Calculated properties

crystal, symmetry, case, method, remark, result, experiment
ZrNbZn6, P4/mmm, -, r2SCAN meta-GGA, -, formation energy relative to the convex hull 27 meV per atom; cohesive energy 2.86 eV per atom; DOS at the Fermi level 0.47 per eV per atom; bare Sommerfeld coefficient 8.96 mJ/(mol K²); mass per unit volume 7.66 g/cm^3, -
orthorhombic Ta5Nb6Mo, "Cmmm, #65", -, r2SCAN meta-GGA, -, formation energy relative to the convex hull 29 meV per atom; cohesive energy 7.02 eV per atom; DOS at the Fermi level 1.24 per eV per atom; bare Sommerfeld coefficient 35.2 mJ/(mol K²); mass per unit volume 12.1 g/cm^3; formation energy per atom including spin-orbit coupling -0.017 eV per atom, -
CoPd2Ge7Sb, P1, -, PBEsol+DMFT, -, Sommerfeld coefficient γ 9.83 mJ/(mol K²), -
orthorhombic Y4AlS3, "Cmmm, #65", -, r2SCAN meta-GGA, -, formation energy relative to the convex hull 72 meV per atom; cohesive energy 5.37 eV per atom; DOS at the Fermi level 0.37 per eV per atom; bare Sommerfeld coefficient 6.96 mJ/(mol K²); mass per unit volume 4.38 g/cm^3, -
monoclinic Ca2LuRuO6, "P21/c, #14", -, r2SCAN meta-GGA, -, vibrational contribution to the entropy at 50 K 11 J/(mol K); vibrational contribution to the entropy at 100 K 49 J/(mol K); vibrational contribution to the entropy at 200 K 134 J/(mol K); vibrational contribution to the entropy at 298 K 206 J/(mol K); vibrational contribution to the entropy at 600 K 359 J/(mol K); vibrational contribution to the entropy at 1000 K 482 J/(mol K), -
cubic MgNiRuIn, "F-43m, #216", -, r2SCAN meta-GGA, -, formation energy relative to the convex hull 79 meV per atom; cohesive energy 3.86 eV per atom; DOS at the Fermi level 0.44 per eV per atom; bare Sommerfeld coefficient 4.12 mJ/(mol K²); mass per unit volume 8.26 g/cm^3, -
monoclinic SrPd2Bi2, "P21/m, #11", -, r2SCAN+rVV10, -, formation energy relative to the convex hull 0.0 meV per atom; cohesive energy 3.82 eV per atom; DOS at the Fermi level 0.41 per eV per atom; bare Sommerfeld coefficient 4.85 mJ/(mol K²); mass per unit volume 9.50 g/cm^3; formation energy per atom including spin-orbit coupling -0.596 eV per atom, -
monoclinic Na2S4O6·2H2O, "C2, #5", -, r2SCAN meta-GGA, -, vibrational contribution to the entropy at 50 K 41 J/(mol K); vibrational contribution to the entropy at 100 K 119 J/(mol K); vibrational contribution to the entropy at 200 K 256 J/(mol K); vibrational contribution to the entropy at 298 K 362 J/(mol K); vibrational contribution to the entropy at 600 K 592 J/(mol K); vibrational contribution to the entropy at 1000 K 787 J/(mol K), -
dehydroxylated pyrophyllite (Al2Si4O11), -, -, r2SCAN+rVV10, -, isochoric heat capacity CV at T = 50 K 26 J/(mol K); isochoric heat capacity CV at T = 100 K 82 J/(mol K); isochoric heat capacity CV at T = 200 K 184 J/(mol K); isochoric heat capacity CV at T = 298 K 253 J/(mol K); isochoric heat capacity CV at T = 600 K 357 J/(mol K); isochoric heat capacity CV at T = 1000 K 396 J/(mol K), -
rutile-type MnF2, -, -, r2SCAN+U, -, isochoric heat capacity CV at T = 50 K 13.5 J/(mol K); isochoric heat capacity CV at T = 100 K 34.5 J/(mol K); isochoric heat capacity CV at T = 200 K 57.6 J/(mol K); isochoric heat capacity CV at T = 298 K 65.7 J/(mol K); isochoric heat capacity CV at T = 600 K 72.3 J/(mol K); isochoric heat capacity CV at T = 1000 K 73.8 J/(mol K), heat capacity = 16.24 cal/(mol K) (298 K)
rhombohedral Ca3Ni7B2, "R-3m, #166", -, r2SCAN meta-GGA, -, vibrational contribution to the entropy at 50 K 16 J/(mol K); vibrational contribution to the entropy at 100 K 80 J/(mol K); vibrational contribution to the entropy at 200 K 212 J/(mol K); vibrational contribution to the entropy at 298 K 311 J/(mol K); vibrational contribution to the entropy at 600 K 505 J/(mol K); vibrational contribution to the entropy at 1000 K 654 J/(mol K), -
hexagonal LaRhPt, "P-6m2, #187", -, r2SCAN meta-GGA, -, formation energy relative to the convex hull 62 meV per atom; cohesive energy 5.93 eV per atom; DOS at the Fermi level 0.16 per eV per atom; bare Sommerfeld coefficient 1.11 mJ/(mol K²); mass per unit volume 10.85 g/cm^3; formation energy per atom including spin-orbit coupling -0.896 eV per atom, -
HfSi2N4, C2/c, -, "PET-MAD, harmonic, on a structure that the potential relaxed and DFT didn't", -, MLIP ratio of the top to the bottom of the first phonon gap (1 if gapless) 1; ZPE (MLIP) 97.1 meV per atom; MLIP vibrational entropy S_vib at 298 K 91.7 J/(mol K), -
hexagonal Ti4GaGeN2, "P-6m2, #187", -, PBEsol+DMFT, -, Sommerfeld coefficient γ 9.880 mJ/(mol K²), -
(001) monoclinic Ti4C2O surface, "C2/m, #12", 9.2-Å-thick slab, PBEsol+DMFT, -, Sommerfeld coefficient γ 16.590 mJ/(mol K²), -
"amorphous BCNH (atomic ratio B:C:N:H = 20:12:18:50, 2.376 g/cc)", -, -, r2SCAN+rVV10, a learned potential made the glass; the glass is under strong stress, phonon entropy at 300 K 0.470 k_B per atom; ZPE 243 meV per atom, -
monoclinic PdPtBr5, "C2/m, #12", -, r2SCAN+rVV10, -, formation energy relative to the convex hull 73 meV per atom; cohesive energy 2.85 eV per atom; DOS at the Fermi level 0.17 per eV per atom; bare Sommerfeld coefficient 2.80 mJ/(mol K²); mass per unit volume 5.41 g/cm^3; formation energy per atom including spin-orbit coupling -0.275 eV per atom, -
GeS, P63mc, -, r2SCAN+rVV10, -, vibrational contribution to the entropy at 50 K 10.8 J/(mol K); vibrational contribution to the entropy at 100 K 26.0 J/(mol K); vibrational contribution to the entropy at 200 K 51.0 J/(mol K); vibrational contribution to the entropy at 298 K 68.6 J/(mol K); vibrational contribution to the entropy at 600 K 101.8 J/(mol K); vibrational contribution to the entropy at 1000 K 127.0 J/(mol K), "GeS (orthorhombic, Pnma): standard entropy = 71 J/(mol K)"
hexagonal Y3CuGeS7, "P63, #173", -, r2SCAN meta-GGA, -, vibrational contribution to the entropy at 50 K 31 J/(mol K); vibrational contribution to the entropy at 100 K 107 J/(mol K); vibrational contribution to the entropy at 200 K 248 J/(mol K); vibrational contribution to the entropy at 298 K 352 J/(mol K); vibrational contribution to the entropy at 600 K 550 J/(mol K); vibrational contribution to the entropy at 1000 K 700 J/(mol K), -
orthorhombic ordered TiI2.5Br0.5, "Amm2, #38", -, PBEsol+DMFT, -, Sommerfeld coefficient γ 26.072 mJ/(mol K²), -
tetragonal LaYSn, "I4/mmm, #139", -, r2SCAN meta-GGA, -, formation energy relative to the convex hull 0.0 meV per atom; cohesive energy 4.54 eV per atom; DOS at the Fermi level 0.54 per eV per atom; bare Sommerfeld coefficient 3.84 mJ/(mol K²); mass per unit volume 5.90 g/cm^3; formation energy per atom including spin-orbit coupling -0.774 eV per atom, -
orthorhombic CsPdPu2S4, "Cmcm, #63", -, r2SCAN meta-GGA, -, formation energy relative to the convex hull 29 meV per atom; cohesive energy 4.58 eV per atom; DOS at the Fermi level 0.55 per eV per atom; bare Sommerfeld coefficient 10.32 mJ/(mol K²); mass per unit volume 6.95 g/cm^3; formation energy per atom including spin-orbit coupling -1.681 eV per atom, -
TiCo2Cu, P4/mmm, -, r2SCAN meta-GGA, -, formation energy relative to the convex hull 85 meV per atom; cohesive energy 4.63 eV per atom; DOS at the Fermi level 0.34 per eV per atom; bare Sommerfeld coefficient 3.20 mJ/(mol K²); mass per unit volume 8.17 g/cm^3, -
double perovskite Nd2MgIrO6, -, -, r2SCAN meta-GGA, -, isochoric heat capacity CV at T = 50 K 33 J/(mol K); isochoric heat capacity CV at T = 100 K 82 J/(mol K); isochoric heat capacity CV at T = 200 K 158 J/(mol K); isochoric heat capacity CV at T = 298 K 196 J/(mol K); isochoric heat capacity CV at T = 600 K 234 J/(mol K); isochoric heat capacity CV at T = 1000 K 243 J/(mol K), -
tetragonal ScAu2, "I4/mmm, #139", -, r2SCAN meta-GGA, -, formation energy relative to the convex hull 0.0 meV per atom; cohesive energy 4.50 eV per atom; DOS at the Fermi level 0.34 per eV per atom; bare Sommerfeld coefficient 2.40 mJ/(mol K²); mass per unit volume 13.27 g/cm^3; formation energy per atom including spin-orbit coupling -0.895 eV per atom, formation enthalpy = -250.2 kJ/mol (high-temperature direct synthesis calorimetry)
Cd2Ta2O7, Fd-3m, -, r2SCAN meta-GGA, -, vibrational contribution to the entropy at 50 K 33 J/(mol K); vibrational contribution to the entropy at 100 K 91 J/(mol K); vibrational contribution to the entropy at 200 K 194 J/(mol K); vibrational contribution to the entropy at 298 K 274 J/(mol K); vibrational contribution to the entropy at 600 K 442 J/(mol K); vibrational contribution to the entropy at 1000 K 576 J/(mol K), -
orthorhombic Nb2NiRh3, "Cmmm, #65", -, r2SCAN meta-GGA, -, formation energy relative to the convex hull 29 meV per atom; cohesive energy 6.08 eV per atom; DOS at the Fermi level 0.79 per eV per atom; bare Sommerfeld coefficient 11.16 mJ/(mol K²); mass per unit volume 10.6 g/cm^3, -
tetragonal K5La4Si4O16F, "I-4, #82", -, r2SCAN meta-GGA, -, vibrational contribution to the entropy at 50 K 45 J/(mol K); vibrational contribution to the entropy at 100 K 180 J/(mol K); vibrational contribution to the entropy at 200 K 447 J/(mol K); vibrational contribution to the entropy at 298 K 657 J/(mol K); vibrational contribution to the entropy at 600 K 1098 J/(mol K); vibrational contribution to the entropy at 1000 K 1458 J/(mol K), -
tetragonal CaMn2Si2N, "I4/mmm, #139", -, PBEsol+DMFT, not the ground state, Sommerfeld coefficient γ 107.64 mJ/(mol K²), -
rhombohedral Mg16CrAl12, "R3m, #160", -, r2SCAN meta-GGA, -, formation energy relative to the convex hull 37 meV per atom; cohesive energy 2.56 eV per atom; DOS at the Fermi level 0.32 per eV per atom; bare Sommerfeld coefficient 21.8 mJ/(mol K²); mass per unit volume 2.25 g/cm^3, -
monoclinic La8CoGa2, "C2/m, #12", -, r2SCAN meta-GGA, -, formation energy relative to the convex hull 37 meV per atom; cohesive energy 4.06 eV per atom; DOS at the Fermi level 0.80 per eV per atom; bare Sommerfeld coefficient 20.7 mJ/(mol K²); mass per unit volume 6.62 g/cm^3, -
amorphous silicon oxynitride (SiO0.633N0.911), -, -, r2SCAN+rVV10, a learned potential made the glass, phonon entropy at 300 K 1.34 k_B per atom; ZPE 109 meV per atom, -